compound & symmetry & case & method & mean atomic volume [A^3/atom] & observed \\
\hline
HgBaS2 & No. 26 & - & PBEsol & 27.1 & volume 27.86 Å³/atom (296 K, diffraction) \\
Al2ZnPd3 & No. 123 & - & r2SCAN & 14.1 & - \\
InScO3 & No. 194 & - & LDA & 12.5 & - \\
CdB2C8N8 & No. 164 & - & PET-MAD-S 1.6+D3(BJ) (machine-learned potential) & 16.4 & - \\
divanadium carbide & No. 60 & - & r2SCAN & 10.8 & volume 10.99 Å³/atom (diffraction) \\
double perovskite NbLa2LiO6 & - & - & HSE06 & 12.9 & - \\
GaBP2 & No. 156 & - & LDA & 15.3 & - \\
La2MgSb2 & P4/mbm & - & r²SCAN+rVV10 & 30.2 & - \\
Ag6Ba2As5 & No. 139 & - & r2SCAN & 22.7 & - \\
ScBaLiP2 & No. 119 & - & LDA & 22.1 & - \\
Hg2Zn3Te5 & I-4m2 & -3% biaxial strain in the (001) plane & rev-vdW-DF2 & 30.8 & - \\
ScLaP & No. 129 & - & r2SCAN & 23.7 & - \\